First-principles data

Q: What does r²SCAN give for Mn2CoAs2 in P21/m?
A: The largest atomic moment is 3.98 μB, the magnetisation is 0.00 T, the size of the spin polarisation at Fermi level is 0.0 % and the lead of parallel spins over the best other order is -37 meV per magnetic atom.

Task: estimate the r²SCAN result for ordered Cs0.5Rb0.5CrCl3 in P21.
Answer: formation energy -1.8 eV/atom

Task: estimate the r²SCAN result for Os2HfIn in Fm-3m.
Answer: density 16.61 g/cm³, cohesive energy 6.42 eV/atom and states at Fermi level 0.765 per eV per atom

Q: What does r2SCAN+U give for Fe2ThUO6 in Pmc21?
A: The density is 9.08 g/cm³ and the energy above competing phases is 97 meV/atom.

Task: estimate the r²SCAN result for UTa3C2N2 in P-3m1.
Answer: density 14.73 g/cm³, energy above competing phases 52 meV/atom, cohesive energy 7.81 eV/atom and states at Fermi level 0.18 per eV per atom

Task: estimate the r2SCAN+rVV10 result for a (110) slab of Cr2UO9 in P-1.
Answer: surface semilocal ionisation energy 8.48 eV and surface semilocal electron affinity 6.39 eV

Task: estimate the r2SCAN+rVV10 result for UO2(OH)2·H2O in C2/c.
Answer: magnetic moment 0.0 μB/atom

Task: estimate the r²SCAN result for Sb2OS2 in P4/nmm.
Answer: density-of-states mass of the electrons 2.84 mₑ, electron mass in the lightest direction 0.17 mₑ, electron mass in the heaviest direction 4.92 mₑ, electrons' distance to the next band at their edge 0.07 eV, density-of-states mass of the holes 0.50 mₑ and hole mass in the lightest direction 0.04 mₑ

Q: What does an independent-particle absorption spectrum (r2SCAN+rVV10, shifted to HSE06's gap) give for LiB5C in P212121?
A: The electronic permittivity by independent particles is 5.90, the long-wave birefringence by independent particles is 0.078, the long-wave refractive index by independent particles is 2.43, the spread of the onset of absorption between polarisations is 1.29 eV and the calculated height of the onset of absorption above the band gap is 0.84 eV.

Q: What does r2SCAN+rVV10 give for Rb2SiBrF5 in P4/nmm?
A: The energy above competing phases is 30 meV/atom.

Q: What does r²SCAN give for MgPtAu4 in Cm?
A: The volume is 17 Å³/atom.

Task: estimate the r²SCAN result for CuMn2F6 in P21/c.
Answer: energy above competing phases 10 meV/atom

Q: What does LDA give for the (001) surface of WCu in Cmme (8.0 Å film)?
A: The work function is 5.7 eV.

Q: What does PBE give for layered antiperovskite Li7O2Br3 in I4/mmm?
A: The calculated least direct gap is 4.65 eV.

Task: estimate the PBEsol result for a germanium substitutional on antimony in Sc6FeSb2 in P-62m (1 in 6).
Answer: lattice constant a 7.508 Å, lattice constant c 3.842 Å, mean distance from the doped site to its 9 nearest neighbours 2.915 Å and change in volume per atom -1.355 %

When SrI2 (Pbca) is measured, the density is 4.55 g/cm³.
Task: estimate the vdW-DF3-opt2 result for SrI2 in Pnma.
Answer: density 4.54 g/cm³ and energy above competing phases -619 meV/atom

Task: estimate the HSE06@PBE result for antifluorite Li2Te.
Answer: calculated band gap 3.1 eV

Q: What does r2SCAN+rVV10 give for Cs2Zn10P3I13 in Cm (temperature: 300)?
A: The lattice thermal conductivity in its best direction at 300 K by the Boltzmann equation in r2SCAN is 0.39 W/(m K), the mean lattice thermal conductivity with one isotope of each element at 300 K by the Boltzmann equation in r2SCAN is 0.37 W/(m K), the share of the heat-carrying phonons' scattering that is by four-phonon collisions at 300 K by the Boltzmann equation in r2SCAN is 20 % and the free path beyond which half of the heat is carried at 300 K by the Boltzmann equation in r2SCAN is 13.6 nm.

When CaF2 (Fm-3m) at ambient pressure is measured, the Young's modulus is 110 GPa (295.5 K, Hill average of single-crystal constants), the C11 is 164.2 GPa (298 K, adiabatic), the C12 is 43.98 GPa (single crystal, 298 K) and the C44 is 33.9 GPa (293 K). When CaF2 (fluorite, Fm-3m) at ambient pressure is measured, the shear modulus is 42.58 GPa (298 K, Hill average of single-crystal constants, pulse ultrasonic).
Q: What does PBEsol give for fluorite CaF2 (at 16 GPa)?
A: The shear modulus (Hill average) is 53.31 GPa, the Young's modulus (Hill average) is 143.5 GPa, the elastic constant C11 is 246.7 GPa, the elastic constant C12 is 108.7 GPa and the elastic constant C44 is 44.84 GPa.

Q: What does PBEsol give for ordered Zr0.5Ti0.5N in P-6m2?
A: The density of states within about 0.2 eV of the Fermi level is 0.272 states/eV per atom, the mean Fermi velocity is 4.300 10⁵ m/s, the Drude plasma energy (mean over directions) is 4.447 eV, the Drude plasma energy (in the basal plane) is 3.486 eV, the Drude plasma energy (along c) is 5.918 eV and the resistivity times mean free path, ρλ (mean over directions) is 14.11 10⁻¹⁶ Ω m².

Task: estimate the r2SCAN+U result for CsCoF4 in Pmma.
Answer: density 4.56 g/cm³

Task: estimate the a learned potential, harmonic, on a structure that the potential relaxed and DFT didn't result for HoO(OH) in Pmn21.
Answer: lowest optical phonon at Γ (negative if imaginary) by a learned potential 87 cm⁻¹, highest phonon at Γ without the LO shift by a learned potential 3751 cm⁻¹, lowest phonon among the waves that double the cell (negative if imaginary) by a learned potential 45 cm⁻¹, most imaginary phonon (negative, or 0 if there is none) by a learned potential 0 cm⁻¹, top of the phonon spectrum by a learned potential 3752 cm⁻¹ and mean phonon frequency by a learned potential 649 cm⁻¹

Task: estimate the r²SCAN result for Co2BeSi in Fm-3m.
Answer: largest atomic moment 0.39 μB, magnetisation 0.00 T, size of the spin polarisation at Fermi level 0.0 % and lead of parallel spins over the best other order -9.9 meV per magnetic atom

Task: estimate the r2SCAN+D4 result for GaOF in Pmn21.
Answer: density 5.58 g/cm³ and energy above competing phases 37 meV/atom

When GaAlO3 (alloy, R-3c) is measured, the band gap is 6.45 eV (film, XPS energy-loss onset).
Task: estimate the PBEsol+D3 result for GaAlO3 in R3m (+1% biaxial strain in the (0001) plane).
Answer: calculated band gap 2.0 eV

Task: estimate the AM05 result for KZnSb in P-6m2.
Answer: hole mass (harmonic mean over directions) 0.119 m_e

Task: estimate the r2SCAN+U+rVV10 fit to orders, mean field result for TlNiCl3 in Pm-3m (transition: Néel).
Answer: mean-field Néel temperature by the fit to orders 525 K

Q: What does r²SCAN give for Ba2Zn3 in Fdd2?
A: The volume is 29 Å³/atom.

Q: What does HSE06 give for HB4O5F3 in P1?
A: The calculated band gap is 9.6 eV.

Task: estimate the revPBE result for a neutral missing silicon atom (site 6 of 6) in ordered Si0.5Ge0.5 in Cm (36-atom cell, Si-rich) (remark: doubtful: it includes the strain energy of another functional's geometry).
Answer: formation energy 2.6 eV

Q: What does r²SCAN give for CsRbAu in C2/m?
A: The formation energy is -0.2 eV/atom.

In the lab, unstrained TiN (Fm-3m) shows a resistivity of 21.7 μΩ cm (bulk).
Q: What does r²SCAN give for TiN (+1% biaxial strain in the (110) plane)?
A: The resistivity at 300 K is 18 μΩ cm.